Q: What does r2SCAN give for Y₄TiSb₅ [I4/m]?
A: The formation energy is -1.15 eV per atom.

Q: What does r2SCAN with HSE06 band edges give for a N-on-O antisite (N_O) in Sn₂O(CN₂) [Pccn] (at the chemical potentials of the host's decomposition phases) (remark: further charges may be stable)?
A: The E_form at the VBM (q = 0) is 1.32 eV and the E_form at the VBM (q = -1) is 1.45 eV.

Q: What does RPBE give for a Pd₅InAs(112) slab [P4/mmm]?
A: The RPBE adsorption energy of O is 1.496 eV, the OOH adsorption energy (RPBE) is 3.78 eV and the RPBE-calculated ΔE_ads(O) − ΔE_ads(OOH) is -2.28 eV.

Q: What does r2SCAN+rVV10 give for rhombohedral AlF₃(0001) grown on rhombohedral TeO₃(0001), coincidence cell 3?
A: The W_sep is 2.93 J/m^2, the shortest film–substrate distance is 1.78 Å and the interfacial dipole shift is 1.22 eV.

Q: What does r2SCAN give for Sc₃Nb₃Ru₁₀B₄ [Amm2]?
A: The mean atomic volume is 13.5 Å3/atom.

Q: What does r2SCAN with HSE06 band edges give for TaMoN on AlGaAs2(110) (remark: this method failed its lab check)?
A: The n-type barrier height is 0.87 eV and the p-type barrier height is 0.87 eV.

Task: estimate the r2SCAN+rVV10 result for Li₄TbDy₃Te₈ [R3̄m].
Answer: in-plane electron effective mass m*ab 0.36 m_e and me* along c 0.49 m_e

Task: estimate the r2SCAN result for CaZrIr₂ [P4/mmm].
Answer: reflectance trough wavelength 430 nm and reflectance at the dip 37 %

Task: estimate the HSE06+D3 result for Ge₂H₆O₂S [Cmcm] (uniaxially strained by -0.75% along [010]).
Answer: mean atomic volume 14.4 Å3/atom

Q: What does HSE06 give for GdBiO4 [C2/c]?
A: The theoretical band-gap energy is 2.21 eV.

Q: What does r2SCAN give for InI [Fm3̄m]?
A: The mean atomic volume is 42.4 Å3/atom.
As measured, InI (Cmcm) has a volume of 37.35 Å³/atom (diffraction).

Task: estimate the HSE06 result for ScHBrCl [P6₃mc].
Answer: theoretical lowest direct bandgap 3.95 eV and theoretical SOC-corrected band gap 3.79 eV